DFT results

Calculations on AlSiSe in R-3m with r²SCAN+rVV10 yield a vibrational entropy (50 K) of 7.2 J/(mol K), a vibrational entropy (100 K) of 23.7 J/(mol K), a vibrational entropy (200 K) of 54.3 J/(mol K), a vibrational entropy (298 K) of 78.3 J/(mol K), a vibrational entropy (600 K) of 126.3 J/(mol K) and a vibrational entropy (1000 K) of 163.8 J/(mol K).
Calculations on Co3Si2Ge in P-3m1 with PBEsol+DMFT yield an electronic heat capacity coefficient γ of 21.828 mJ/(mol K²).
With PBEsol+DMFT, we obtain for WPtRhCo in Ama2 (1/1 superlattice) an electronic heat capacity coefficient γ of 11.164 mJ/(mol K²).
Calculations on Sc3TiZn4 in P4/mmm with DFT (r2SCAN) yield an energy above hull of 16 meV/atom, a cohesive energy of 3.19 eV/atom, a states at Fermi level of 0.60 per eV per atom, an unenhanced Sommerfeld coefficient of 11.28 mJ/(mol K²) and a density of 5.21 g/cm³.
With r²SCAN+rVV10, we obtain for amorphous 79HfO2–9.2SiO2–9.2ZrO2–2.6Ta2O5 (mol%) (remark: a learned potential made the glass) a vibrational entropy at 300 K of 2.35 k_B per atom and a zero-point energy of 71.3 meV/atom.
With PBEsol+DMFT, we obtain for Sc2Mn2Fe3CoC2 in Fmmm an electronic heat capacity coefficient γ of 87.29 mJ/(mol K²).
Measurements on Ba2MgWO6 (Fm-3m) find a linear thermal expansion coefficient of 11.9 10⁻⁶/K (298 to 1473 K, high-temperature X-ray diffraction). With DFT (r2SCAN), we obtain for double perovskite Ba2MgWO6 in Fm-3m a lowest optical phonon at the zone centre (negative if imaginary) of 122.9 cm⁻¹, a mean linear thermal expansion coefficient at 300 K of 9.861 10⁻⁶/K, a mean Grüneisen parameter at 300 K of 1.642, a heat capacity at constant pressure at 300 K of 201.4 J/(mol K) and an entropy at 298.15 K of 217.9 J/(mol K).
Calculations on amorphous 69.3ZnO–30.7In2O3 (mol%) with r²SCAN+rVV10 (remark: a learned potential made the glass) yield a vibrational entropy at 300 K of 2.78 k_B per atom and a zero-point energy of 58.3 meV/atom.
Calculations on Ti3GaO6 in R3 with PBEsol+DMFT yield an electronic heat capacity coefficient γ of 38.73 mJ/(mol K²).
Calculations on Ba2Nb2O7 in Ima2 with a learned potential, harmonic, at constant volume, without any electrons' part, on a structure that the potential relaxed and DFT didn't yield a harmonic heat capacity at 298 K by a learned potential of 217 J/(mol K).
Calculations on GdMn4Al8 in I4/mmm with DFT (r2SCAN) yield an energy above hull of 0.0 meV/atom, a cohesive energy of 3.87 eV/atom, a states at Fermi level of 0.45 per eV per atom, an unenhanced Sommerfeld coefficient of 13.9 mJ/(mol K²) and a density of 4.82 g/cm³.
Calculations on Mg13Al16 in I-43m with DFT (r2SCAN) yield an energy above hull of 45 meV/atom, a cohesive energy of 2.72 eV/atom, a states at Fermi level of 0.40 per eV per atom, an unenhanced Sommerfeld coefficient of 27.5 mJ/(mol K²) and a density of 2.23 g/cm³.
Calculations on LiPtAl2 in Fm-3m with PET-OMAD-S (machine-learned potential) yield a lowest optical phonon at the zone centre (negative if imaginary) of 191.5 cm⁻¹, a mean linear thermal expansion coefficient at 300 K of 12.33 10⁻⁶/K, a mean Grüneisen parameter at 300 K of 1.714, a heat capacity at constant pressure at 300 K of 88.08 J/(mol K) and an entropy at 298.15 K of 101.92 J/(mol K).
With DFT (r2SCAN), we obtain for YMgNiCu in F-43m an energy above hull of 99 meV/atom, a cohesive energy of 3.77 eV/atom, a states at Fermi level of 0.65 per eV per atom, an unenhanced Sommerfeld coefficient of 6.12 mJ/(mol K²) and a density of 5.62 g/cm³.
Calculations on Tb5Zr3Ni16As12 in P-62m with DFT (r2SCAN) yield an energy above hull of 0.0 meV/atom, a states at Fermi level of 0.50 per eV per atom, an unenhanced Sommerfeld coefficient of 42.1 mJ/(mol K²) and a density of 8.85 g/cm³.
Calculations on Mg2Cu3S4Te in R3m (-1.5% [0001] uniaxial strain) with PBEsol+DMFT yield an electronic heat capacity coefficient γ of 14.17 mJ/(mol K²).
With DFT (r2SCAN), we obtain for TiNi9As2 in P4/mmm an energy above hull of 52 meV/atom, a cohesive energy of 4.59 eV/atom, a states at Fermi level of 0.60 per eV per atom, an unenhanced Sommerfeld coefficient of 16.9 mJ/(mol K²) and a density of 8.92 g/cm³.
Calculations on NiPtSn2 in P-3m1 with PBEsol+DMFT yield an electronic heat capacity coefficient γ of 4.548 mJ/(mol K²).
With DFT (r2SCAN), we obtain for BaCu6Si2 in P4/mmm an energy above hull of 74 meV/atom, a cohesive energy of 3.99 eV/atom, a states at Fermi level of 0.36 per eV per atom, an unenhanced Sommerfeld coefficient of 7.74 mJ/(mol K²) and a density of 6.38 g/cm³.
With DFT (r2SCAN), we obtain for LaCuSb in P-6m2 an energy above hull of 124 meV/atom, a cohesive energy of 4.36 eV/atom, a states at Fermi level of 0.73 per eV per atom, an unenhanced Sommerfeld coefficient of 5.13 mJ/(mol K²), a density of 7.21 g/cm³ and a formation energy with spin-orbit coupling of -0.899 eV/atom.
Calculations on Y5IrPd2 in Pbam with DFT (r2SCAN) yield an energy above hull of 38 meV/atom, a cohesive energy of 5.22 eV/atom, a states at Fermi level of 0.74 per eV per atom, an unenhanced Sommerfeld coefficient of 13.92 mJ/(mol K²), a density of 7.05 g/cm³ and a formation energy with spin-orbit coupling of -0.718 eV/atom.
With PBEsol+DMFT, we obtain for MgPtNiIn in F-43m an electronic heat capacity coefficient γ of 5.932 mJ/(mol K²).
With PBEsol+DMFT, we obtain for distrontium cuprate (Sr2CuO3) in Immm ((010) biaxial strain, ε = -2%) an electronic heat capacity coefficient γ of 2.472 mJ/(mol K²).
Experiment gives Ti2AlC (P63/mmc) a Sommerfeld coefficient of 4.6 mJ/(mol K²) (MAX phase, low-temperature heat capacity). Calculations on Ti2AlC MAX phase in P63/mmc with PBEsol+DMFT yield an electronic heat capacity coefficient γ of 3.308 mJ/(mol K²).
With r²SCAN, harmonic, we obtain for Li2MgHf2N4 in R-3m a ratio of the lowest phonon gap's upper edge to its lower (1 if there is no gap) by r2SCAN of 1, a zero-point energy by r2SCAN of 73.4 meV per atom and a vibrational entropy at 298 K by r2SCAN of 148.5 J/(mol K).
With r²SCAN+U, we obtain for Sr3PbNiO6 in R-3c an isochoric heat capacity (50 K) of 44 J/(mol K), an isochoric heat capacity (100 K) of 114 J/(mol K), an isochoric heat capacity (200 K) of 199 J/(mol K), an isochoric heat capacity (298 K) of 234 J/(mol K), an isochoric heat capacity (600 K) of 263 J/(mol K) and an isochoric heat capacity (1000 K) of 271 J/(mol K).
With r²SCAN, harmonic, we obtain for zirconium monogermanide (ZrGe) in Pnma a ratio of the lowest phonon gap's upper edge to its lower (1 if there is no gap) by r2SCAN of 1, a zero-point energy by r2SCAN of 33.0 meV per atom and a vibrational entropy at 298 K by r2SCAN of 62.0 J/(mol K).
Calculations on Fe73B14Sc13 glass with DFT (r2SCAN) (remark: a learned potential made the glass) yield a vibrational entropy at 300 K of 3.30 k_B per atom and a zero-point energy of 43.2 meV/atom.
Calculations on HfTi3S3Se5 in P3m1 with PBEsol+DMFT yield an electronic heat capacity coefficient γ of 3.20 mJ/(mol K²).
With DFT (r2SCAN), we obtain for MoSBr in F-43m an isochoric heat capacity (50 K) of 15.6 J/(mol K), an isochoric heat capacity (100 K) of 36.9 J/(mol K), an isochoric heat capacity (200 K) of 58.2 J/(mol K), an isochoric heat capacity (298 K) of 66.0 J/(mol K), an isochoric heat capacity (600 K) of 72.3 J/(mol K) and an isochoric heat capacity (1000 K) of 73.8 J/(mol K).
With DFT (r2SCAN), we obtain for Sc12Mg3Zr in P4/mmm an energy above hull of 56 meV/atom, a cohesive energy of 3.66 eV/atom, a states at Fermi level of 0.91 per eV per atom, an unenhanced Sommerfeld coefficient of 34.4 mJ/(mol K²) and a density of 2.99 g/cm³.
With PET-MAD, harmonic, on a structure that the potential relaxed and DFT didn't, we obtain for La3ScGe3 in P21/c a ratio of the lowest phonon gap's upper edge to its lower (1 if there is no gap) by a learned potential of 1.06, a zero-point energy by a learned potential of 21.9 meV per atom and a vibrational entropy at 298 K by a learned potential of 291.9 J/(mol K).